| Formula | Symmetry | Case | measured | Method | Remark | Result |
|---|---|---|---|---|---|---|
| CrBON | Pmc21 | - | - | r2SCAN | - | G-modulus 104 GPa; elastic modulus (E) 264 GPa; Poisson's ratio ν 0.27; theoretical density 4.62 g cm⁻³; bulk modulus of elasticity 179 GPa; universal elastic anisotropy (A_U) 2.3 |
| WPd3 | P63/mmc, #194 | (0001) facet | - | r2SCAN | - | γ_surf 1.89 J m-2 |
| Ti11Co4Pd9 | Cmmm, #65 | - | - | r2SCAN | - | bulk resistivity times mean free path along the axis where the product is largest 24.7 ×10⁻¹⁶ Ω m²; transport spin polarization 14 % |
| AgV2O6 | C2/c, #15 | - | - | r2SCAN | elastically unstable | stiffness coefficient c11 62.4 GPa; stiffness coefficient c12 35.9 GPa; stiffness coefficient c13 31.1 GPa; stiffness coefficient c22 39.2 GPa; stiffness coefficient c23 12.8 GPa; stiffness coefficient c33 72.7 GPa |
| o-HfO2 | Pca21, #29 | interstitial K | - | r2SCAN with HSE06 band edges | further charges may be stable | E_ZPL (hole capture, initial charge 0) 4.61 eV; relaxation energy E_rel (hole capture, initial charge 0) 1.22 eV; average phonon energy for hole capture in charge state 0 57 meV; Huang–Rhys factor (lower bound) for hole capture in the 0 charge state 21.4; classical activation energy for non-radiative capture of a hole by the defect with charge 0 2.36 eV; vertical emission energy for radiative hole capture by the 0 state 3.39 eV |
| Li2YNpS4 | P2/m | - | - | HSE06 | - | calculated energy gap 1.80 eV |
| Sr3GeS4 | Pmn21, #31 | - | - | r2SCAN+rVV10 | - | average Sr Bader charge 1.53 e; average Ge Bader charge 0.82 e; average S Bader charge -1.35 e |
| C10H8BCl2N2 | P-1, #2 | at 1 GPa | - | r2SCAN0 | - | calculated energy gap 0.98 eV |
| AgZnGaS3 | Cm, #8 | - | - | HSE06 | - | calculated energy gap 1.94 eV |
| Mn3TiO8 | P63mc | - | - | r2SCAN+U | - | E_hull 49 meV/atom; theoretical density 4.52 g cm⁻³ |
| K2PdC2 | P-3m1, #164 | - | highest zone-centre phonon = 1850 cm⁻¹ (powder, Raman) | r2SCAN | without LO-TO splitting | top zone-centre optical mode 1869 cm-1 |
| Li2CaNb4O8 | P2/m, #10 | (001) facet | - | r2SCAN | - | VBM depth below vacuum 2.23 eV |
| Ba7H12F2 | P-6 | - | - | r2SCAN | - | theoretical density 4.39 g cm⁻³; energy above the lowest-energy combination of other phases 55 meV/atom; E_coh 3.19 eV atom⁻¹ |
| La2O3 | R-3c | temperature: 300 | - | Boltzmann equation in PET-MAD, on a structure that the potential relaxed and DFT didn't | - | proportion of lattice thermal conductivity due to interband phonon tunnelling at 300 K (Boltzmann transport, machine-learned interatomic potential) 5.31 %; proportion of heat-carrying phonon scattering due to 4-phonon interactions at 300 K (Peierls-Boltzmann equation, machine-learning force field) 4.7 %; phonon MFP at 50% of cumulative κ_L at 300 K from the Boltzmann transport equation with an MLIP 52.9 nm; 300 K lattice thermal conductivity (LTC) along a from the Peierls–Boltzmann equation using a machine-learned potential 6.77 W m⁻¹ K⁻¹; lattice thermal conductivity along the b axis at 300 K from the Boltzmann transport equation with a machine-learning potential 6.77 W m⁻¹ K⁻¹; lattice contribution to the c-axis thermal conductivity at 300 K from Boltzmann transport theory with a machine learning potential (MLP) 4.91 W m⁻¹ K⁻¹ |
| Au4BiSb | F-43m, #216 | - | - | r2SCAN | - | unscreened Drude plasma energy 4.70 eV; lowest plasmon energy 11.57 eV; solar absorptivity of the opaque material 41 %; luminous transmittance of a 10 nm thick film 17 %; average interband ε₂ between 800 and 2500 nm 35 |
| TiN(001) deposited on BeO(11−20) | - | - | - | r2SCAN+rVV10 | this method failed a lab check: a work of adhesion's change between two substrates | work of interfacial separation per unit area 0.470 J m-2; min(W_sep, 2γ_metal) 0.472 J m-2; angle of contact 137 degrees |
| CoRu2Ag | P4/mmm, #123 | on the lattice of CoRu2Cu | - | PBEsol | - | average DOS within approximately ±0.2 eV of the Fermi level 1.169 states/eV per atom; average Fermi velocity 3.376 10⁵ m/s; spin polarisation of the electronic states near the Fermi level -17.83 %; largest atomic spin magnetic moment 0.570 μB; m_L (most magnetic element) 0.016 μB |
| MgHg(SO4)2 | C2/m | - | - | r2SCAN | - | minimum sulfur–oxygen bond distance d_min 1.45 Å; minimum magnesium–oxygen bond distance d_min 2.01 Å; minimum mercury–oxygen bond distance d_min 2.10 Å |
| Ca4AgGa | P4/mmm, #123 | - | - | r2SCAN | - | bulk resistivity times mean free path along the axis where the product is largest 16.4 ×10⁻¹⁶ Ω m² |
| ScHf2N3 | P-3m1, #164 | - | - | PBEsol | - | logarithmic average phonon frequency ω_log 32.1 meV; London penetration depth λ_L in the clean limit 34 nm; intrinsic coherence length ξ_0 318 nm; superconducting gap variation over the Fermi surface 48 % |
| ZrTi2Ni2Pd2As4 | Pm, #6 | - | - | r2SCAN | - | electric field gradient V_zz at Zr 4.30 ×10²¹ V/m²; electric field gradient asymmetry η at the zirconium nucleus 0.69; absolute value of the nuclear quadrupole coupling constant of zirconium 18.3 MHz; highest pure quadrupole resonance frequency of zirconium 5.09 MHz |
| Y6BiP3S2 | C2/m, #12 | - | - | r2SCAN | - | ε_2^inter(3 eV) 7.8; ε_2^inter(5 eV) 8.0 |
| ordered K0.5Rb1.5PdH2 | Amm2, #38 | -2.4% uniaxial strain along [010], other dimensions held | - | PBEsol | - | calculated energy gap 0.89 eV |
| C28H34N4 | P-1 | - | - | r2SCAN+rVV10 shifted to the HSE06 gap | - | RI (long-wavelength limit) 1.77; electronic dielectric constant 3.13; index of refraction n for 589 nm light 1.82; birefringence in the long-wavelength limit 0.395; birefringence (λ = 589 nm) 0.462; Abbe number (ν_d) 20 |
| ordered ZrS1.5Se0.5 | Pm, #6 | - | - | r2SCAN+D3(BJ) | - | electron band mass 0.61 m_0 |
| Sr3Sc2Si3O12 | Ia-3d, #230 | - | - | r2SCAN | - | Sc 3d orbital occupancy per atom 1.2; occupied Sc 3d band centre relative to the VBM -2.54 eV; Si 3p orbital occupancy per atom 0.9; occupied Si 3p band centre relative to the VBM -3.64 eV; O 2p orbital occupancy per atom 5.2; occupied O 2p band centre relative to the VBM -1.95 eV |
| Pd6Cu2AuZn3 | Cmmm, #65 | - | - | AM05 | doubtful: it includes the strain energy of another functional's geometry | ΔE_f -0.36 eV atom⁻¹ |
| HfNb2Sn | P4/mmm, #123 | - | - | r2SCAN | - | PDOS(E_F) of hafnium 5d orbitals per eV per atom of Hf 0.69; PDOS(E_F) of niobium 4d orbitals per eV per atom of Nb 0.79; PDOS(E_F) of tin 5s orbitals per eV per atom of Sn 0.004; PDOS(E_F) of tin 5p orbitals per eV per atom of Sn 0.14 |
| hexagonal MoSe2(0001) on top of tetragonal RbN3(112) | - | - | - | r2SCAN+rVV10 | - | interface separation energy 0.26 J m-2; minimum atom–atom distance between film and substrate 3.26 Å; interfacial dipole shift 0.33 eV |
| Ba7Bi2AsO2 | I4/mmm | - | - | r2SCAN+rVV10 | - | G-modulus 19.5 GPa; elastic modulus (E) 50.0 GPa; Poisson's ratio ν 0.28; theoretical density 6.12 g cm⁻³; bulk modulus of elasticity 38.4 GPa; universal elastic anisotropy (A_U) 0.13 |
| ScHfRu2 | Fm-3m, #225 | - | - | r2SCAN | - | unscreened Drude plasma energy 6.12 eV; lowest plasmon energy 11.79 eV; solar absorptivity of the opaque material 46 %; luminous transmittance of a 10 nm thick film 26 %; average interband ε₂ between 800 and 2500 nm 13 |
| MgO | - | N on the O site | - | r2SCAN | - | E(+/3+) - E_VBM -0.79 eV; E(0/+) - E_VBM 0.42 eV; E(-/0) - E_VBM 1.77 eV |